monoclinic HgBi2O4 (space group #12) / r2SCAN+rVV10 / volume 16.9 Å3/atom
CuPN2 (space group I-42d) / HSEsol / enthalpy of formation -0.38 eV/atom
trigonal Nb4TaZrN6 (space group #156) / PET-OMat-S (machine-learned potential) / bulk modulus K 260 GPa
AlB2-type ZrB2 (space group P6/mmm) / GGA-PBEsol / electronic density of states near the Fermi level (within about 0.2 eV) 0.103 states/eV per atom / isotropic shear modulus μ (Hill approximation) 242.8 GPa / Young's modulus (Voigt–Reuss–Hill average) 550.5 GPa / elastic modulus C11 585.8 GPa / elastic modulus C12 58.06 GPa / elastic modulus C13 129.5 GPa [experiment: shear modulus 221 GPa, Young's modulus 500 GPa (ceramic, 298 K), C11 567.8 GPa (single crystal, 300 K), C12 57 GPa (hexagonal), C13 121 GPa (hexagonal)]
hexagonal CoWP (space group #189) / r²SCAN / theoretical density 12.61 g/cm^3 / atomisation energy per atom 5.71 eV/atom
matlockite-type strontium chlorofluoride / the Bethe-Salpeter equation (on r2SCAN's bands) / Bethe-Salpeter binding energy Eb of the first singlet exciton 0.913 eV / energy of the first bright exciton relative to the lowest singlet exciton 521 meV
rhombohedral ScKO2 (space group #166) / HSE06 / calculated minimum direct energy gap 5.904 eV
Mn2PI (space group P-3m1), transition: Néel / PBE force theorem, Monte Carlo / force-theorem Neel temperature 370 K
orthorhombic PtIrW2 (space group #25) / PET-OMAD-S (machine-learned potential) / lowest Γ-point phonon frequency excluding acoustic modes (imaginary reported as negative) 89.33 cm^-1
rhombohedral Pt2YLi2As2 (space group #166) / r²SCAN / theoretical density 8.46 g/cm^3 / atomisation energy per atom 4.49 eV/atom / electronic DOS g(EF) 0.15 per eV per atom
W2Ag (space group P-3m1) / EAM (force field) / volume 17.0 Å3/atom
tetragonal TaRuBa2O6 (space group #123), biaxial ε∥ = +3%, (001) plane / WC / net magnetization 0.13 μ_B/atom
cubic ZnCa (space group #221) / PET-OMAD, quasi-harmonic to first order, on a structure that the potential relaxed and DFT didn't / αL (directional avg., 300 K, ML potential) 20.2 ×10⁻⁶ K⁻¹ / Grüneisen γ (300 K, ML potential) 1.31 / thermal pressure coefficient at room temperature from a machine-learning potential 2.22 MPa/K / αa(300 K) from a machine-learned interatomic potential 20.2 ×10⁻⁶ K⁻¹ / MLIP-predicted axial thermal expansion coefficient αb at room temperature 20.2 ×10⁻⁶ K⁻¹ / thermal expansion coefficient along the c axis at room temperature from a machine-learned potential 20.2 ×10⁻⁶ K⁻¹
rock-salt ScSe (space group Fm-3m) / GGA-PBEsol (remark: without LO-TO splitting) / highest phonon wavenumber at q = 0 (without LO–TO splitting) 247 cm^-1
orthorhombic ScCuSrS3 (space group #63) / HSEsol / calculated electronic band gap 1.79 eV [experiment: band gap 2.24 eV (powder, diffuse reflectance)]
VWSi4 (space group P4/mmm) / GGA-PBEsol / calculated electronic band gap 0.00 eV
orthorhombic Cs2S3 (dicesium trisulfide) (space group #36) / r2SCAN+rVV10 / volume 33.4 Å3/atom [experiment: volume 34.21 Å³/atom (diffraction)]
trigonal BaSb2O6 (barium antimonate) (space group #162), at the lattice parameters of SrSb2O6 / GLLB-SC / me* 0.50 m0
W (tungsten), biaxial ε∥ = -3%, (001) plane / GGA-PBE / volume 15.5 Å3/atom [experiment: unstrained W (Im-3m): volume 15.85 Å³/atom (298 K, diffraction)]
rhombohedral Np2C (space group #166) / r2SCAN+rVV10 / largest local moment 1.25 μB / magnetisation μ0M 0.00 T / unsigned degree of spin polarisation at EF 0.0 % / energy by which FM order is favored over the best competing order -228 meV per magnetic atom
tetragonal EuBa2O2I2 (space group #139) / r2SCAN+rVV10 / volume 27.9 Å3/atom
hexagonal CaSr3Li4As4 (space group #186) / r2SCAN+rVV10 / lowest optical phonon frequency at Γ 17 cm^-1 / highest phonon frequency 443 cm^-1
monoclinic TlNa2BO3 (space group #11) / r²SCAN / net magnetization 0.00 μ_B/atom
tetragonal BeO (beryllium oxide) (space group #136) / PET-OMAD-S (machine-learned potential) (remark: without LO-TO splitting) / highest phonon wavenumber at q = 0 (without LO–TO splitting) 963 cm^-1 [experiment: BeO (bromellite, P63mc): highest zone-centre phonon 1097 cm⁻¹ (Raman)]
orthorhombic OsRe (space group #51) / r²SCAN / calculated electronic band gap 0.00 eV
MnO (space group Pbca) / HSE06 / volume 13.8 Å3/atom [experiment: MnO (Fm-3m): volume 10.96 Å³/atom (diffraction)]
tetragonal Cu2CaSi2 (space group #139) / GGA-PBE / electronic density of states near the Fermi level (within about 0.2 eV) 0.310 states/eV per atom
cubic AuNi4Gd (space group #216) / r²SCAN / theoretical density 11.64 g/cm^3 / energy relative to the most stable decomposition products 36 meV per atom / atomisation energy per atom 4.66 eV/atom / electronic DOS g(EF) 0.79 per eV per atom
rhombohedral CrFe4O8 (space group #160) / r2SCAN+U / theoretical density 4.71 g/cm^3 / energy relative to the most stable decomposition products 134 meV per atom
cubic BeRu (space group #221) / GGA-PBEsol / enthalpy of formation -0.15 eV/atom
rhombohedral NaN3 (sodium azide) (space group #166), uniaxial strain ∥ [0001]: +1% / GGA-PBEsol / volume 14.6 Å3/atom
rhombohedral NaNbCl6 (sodium hexachloroniobate) (space group #146) / r2SCAN+rVV10 / exfoliation energy normalised by in-plane area 10.6 meV/Å^2